With r2SCAN, we obtain for Ca4CuZn (P4/mmm) a Ca 3d projected DOS at the Fermi level (states/eV per Ca atom) of 0.68, a Cu 3d projected DOS at the Fermi level (states/eV per Cu atom) of 0.058 and a Zn 3d projected DOS at the Fermi level (states/eV per Zn atom) of 0.007. Calculations on a neutral missing Ag atom (V_Ag) (site 2 of 7) in intermetallic AuAg12Sn3 (#38) (32-atom supercell) with HISS yield a DOS near EF (about ±0.4 eV) of 0.253 states/eV per atom. With r2SCAN, we obtain for BaNiUS3 (Cmcm) a ΔHf of -1.78 eV atom⁻¹. Calculations on intermetallic Ca3In4Al2 (#12) with r2SCAN yield a worst-axis ρ0λ of 34.1 ×10⁻¹⁶ Ω m². With r2SCAN, we obtain for ordered Zr0.5Ti0.5Ta (#216) a number of electrons in occupied 4d states per Zr atom of 3.2, an occupied Zr 4d band centre relative to EF of -1.65 eV, a number of electrons in occupied 3d states per Ti atom of 2.8, an occupied Ti 3d band centre relative to EF of -1.25 eV, a number of electrons in occupied 5d states per Ta atom of 4.1 and an occupied Ta 5d band centre relative to EF of -1.52 eV. Calculations on thallium manganese oxide (Tl3MnO3) (#2) with r2SCAN+U yield a total magnetic moment per atom of 0.00 Bohr magnetons per atom. Calculations on NbNaSeS (#186) with r2SCAN shifted to the HSE06 gap yield a calculated absorption edge offset above Eg of 0.62 eV, a direct absorption edge (α = 10 μm⁻¹) of 1.67 eV, a direct contribution to the absorption coefficient at 589 nm of 32 per μm and a photovoltaic efficiency limit of a 0.5 μm film from direct optical transitions of 16.0 %. Calculations on Pm on the Ba site (Pm_Ba) in barium tungsten oxide (Ba3W2O9) (#167) with HSE06 (remark: 4f levels left out) yield an E(1+/1-) - E_VBM of 3.93 eV and an E_CBM - E(1+/1-) of 1.08 eV. With r2SCAN, we obtain for hafnium manganese iron boride (Hf2MnFe5B2) (#127) a mean Bader charge on hafnium atoms of 1.57 e, a mean Bader charge on manganese atoms of 0.20 e, a mean Bader charge on iron atoms of -0.29 e and a mean Bader charge on boron atoms of -0.95 e. With r2SCAN, we obtain for bismuth iridium oxide (BiIr2O6) (#162) a maximum sphere-projected spin moment of 0.55 μ_B. Calculations on Cd on the Sb site (Cd_Sb) (next to 2 Se and 4 Te) in Ge2Sb2SeTe4 (#8) (substitution level 1/8) with PBEsol yield a ΔE_sub of -0.22 eV. With HSE06 + spin-orbit coupling, we obtain for hole carriers in strontium tungsten nitride (SrWN3) (#1) a maximum S²σ/τ at 300 K of 18 ×10¹⁰ W/(m K² s), a maximum S²σ/τ at 600 K of 27 ×10¹⁰ W/(m K² s) and a maximum S²σ/τ at 900 K of 27 ×10¹⁰ W/(m K² s). With r2SCAN, we obtain for copper rhodium tin selenide (CuRhSnSe4) (#74) a B/G of 2.09, a compressional wave velocity of 4.45 km s⁻¹, a transverse elastic wave velocity vt of 2.40 km s⁻¹, a mean acoustic wave velocity of 2.68 km s⁻¹, a ΘD of 286 K and a minimum lattice thermal conductivity of 0.66 W/(m K). Calculations on ScZnRhO4 (Imma) (+1.5% biaxial strain in the (100) plane) with r2SCAN yield a minimum optical phonon frequency ω_min at the Γ point (imaginary modes negative) of 121.6 cm⁻¹. Measurements on PbVO3Cl (Pnma) find a band gap of 2.25 eV (powder, diffuse reflectance). Calculations on PbVO3Cl (Pnma) with r2SCAN+rVV10, corrected for spin-orbit coupling yield a calculated electronic band gap of 2.26 eV. With r2SCAN+U, we obtain for BaNiMo2O8 (R-3) a calculated direct gap Eg^dir of 4.10 eV.